1. In6NP4As in R3, no. 146, -2% equibiaxial strain in (0001): GFN1-xTB (tight binding) lowest optical phonon at the zone centre (negative if imaginary) 38.87 cm⁻¹
2. AuPdW in P4/nmm, no. 129: r2SCAN energy of formation 0.0 eV per atom
3. Ge2As2Se5 in P-3m1: HSE06 with spin–orbit coupling undoped Seebeck coefficient (c, 600 K) 260 μV/K, undoped Seebeck coefficient (c, 900 K) 221 μV/K
4. RhTa2Hf2 in I4/mmm, no. 139: r2SCAN permittivity at 633 nm (ε1) -2.3, permittivity at 633 nm (ε2) 20
5. GaHg2MgCuTe5 in C2, no. 5: r2SCAN energy of formation -0.4 eV per atom
6. half-Heusler TiNiSn in F-43m: rev-vdW-DF2 computed least direct gap 1.17 eV
7. TlCsCl3 in I4/m, no. 87: r2SCAN+rVV10 shifted to the HSE06 gap refractive index at 589 nm (across c) 2.37, refractive index at 589 nm (along c) 2.47
8. SnAg2Cs2S4 in P42/mcm, no. 132, 119Sn Mössbauer spectrum: r2SCAN+rVV10 isomer shift against CaSnO3 or SnO2 (Sn) 1.26 mm/s, quadrupole splitting (Sn) 0.14 mm/s, field gradient Vzz (Sn) -1.71 ×10²¹ V/m², field gradient's asymmetry (Sn) 0.00
9. ZnAu7Ba2 in P-4m2, no. 115: r2SCAN permittivity at 633 nm (ε1) -6.2, permittivity at 633 nm (ε2) 14
10. Ti2CaN3 in Immm, no. 71: r2SCAN absorption of a small sphere in water (400 to 700 nm) 11 μm²/μm³, absorption of a small sphere in water (700 to 1350 nm) 10 μm²/μm³
11. TlTi2C MAX phase: HSE06 with spin–orbit coupling undoped Seebeck coefficient with scattering by density of states (300 K) 4 μV/K, undoped Seebeck coefficient with scattering by density of states (600 K) 6 μV/K
12. Li2CuRhO4 in P2/m: PBEsol+DMFT largest lasting moment of a d shell in the paramagnet 0.606 μB, largest instantaneous moment of a d shell 1.367 μB
13. Ir5CoCr2 in Amm2, no. 38: r2SCAN (remark: metallic, and in good metals electrons carry most of the heat) bulk over shear modulus 1.62, longitudinal sound speed 5.09 km/s, transverse sound speed 2.96 km/s, mean sound speed 3.28 km/s, Debye temperature 411 K, minimum lattice thermal conductivity 1.1 W/(m K)
14. PdTe2 in Cmc21: r2SCAN+rVV10 unscreened plasma energy of free electrons 3.53 eV, least unscreened plasma energy over polarisations 3.40 eV, lowest plasmon 17.60 eV, plasmonic quality −ε1/ε2 at 633 nm 0.33, sunlight absorbed by an opaque piece 34 %, daylight through a 10 nm film 17 % [observed: PdTe2 (P-3m1): plasma energy = 4.5 eV (roughly, in the basal plane, at a low temperature, from the optical conductivity's spectral weight, on a single crystal)]
15. Y7C2NI12 in P-1, no. 2: r2SCAN+rVV10 distance to the next valence band 0.00 eV
16. Hg2Na in P6/mmm, no. 191: r2SCAN width of hyperbolic range 0.31 eV, mean interband ε2 from 800 to 2500 nm 1.3
17. Pt3Co3Ti2 in Pmmm, no. 47: r2SCAN reflectance (450 nm) 65 %, reflectance (550 nm) 66 %, reflectance (633 nm) 66 %, reflectance (650 nm) 66 %
18. Pu4LaS5 in C2/m, no. 12: r2SCAN states at Fermi level with spin-orbit coupling 0.84 per eV per atom
19. RhRu5 in Cm, no. 8: r2SCAN bulk modulus 330 GPa
20. BiLuSr2O6 in C2/m, no. 12: PBEsol bulk modulus 131 GPa
21. InAuZn2Te4 in I-42m, no. 121, (001)-oriented surface: r2SCAN+rVV10 surface energy 0.5 J/m²
22. VAl2GaO6 in R3, no. 146, calculated at 300 K: r2SCAN+U lattice thermal conductivity within one 100 nm grain (a) 7.2 W/(m K), lattice thermal conductivity within one 100 nm grain (b) 7.2 W/(m K), lattice thermal conductivity within one 100 nm grain (c) 7.6 W/(m K)
23. PtNiV in Pmmn, no. 59: r2SCAN mean interband ε2 from 800 to 2500 nm 36
24. Pt3Se2S6 in P1, no. 1: PBEsol volume 18 Å³ per atom